PBEsol run on SrRu2O6 (P-31m, No. 162) finished: atomic volume = 13.5 Å3/atom
SOGGA run on Rb2KHg3Bi2 (R-3m) finished: atomic volume = 33.9 Å3/atom
r²SCAN run on Rb4Ac3InO8 (R-3m, No. 166) finished: atomic volume = 19.9 Å3/atom
r²SCAN run on NbCo3B2 (P6/mmm, No. 191) finished: atomic volume = 9.7 Å3/atom
r2SCAN+rVV10 run on VCrCl4I2 (C2/m) (remark: not the ground state) finished: atomic volume = 28.4 Å3/atom
r2SCAN+U run on delafossite AgCoO2 (R-3m) finished: atomic volume = 10.9 Å3/atom
SevenNet-l3i5 (machine-learned potential) run on strontium pyrotantalate (Cmc21, No. 36), uniaxial strain ε = -0.75% along [010] finished: atomic volume = 14.4 Å3/atom; vs measured: unstrained Sr2Ta2O7 (Cmc21): volume = 13.84 Å³/atom (diffraction)
r²SCAN run on Cd3Hg2Se3Te2 (Cm, No. 8) finished: atomic volume = 31.4 Å3/atom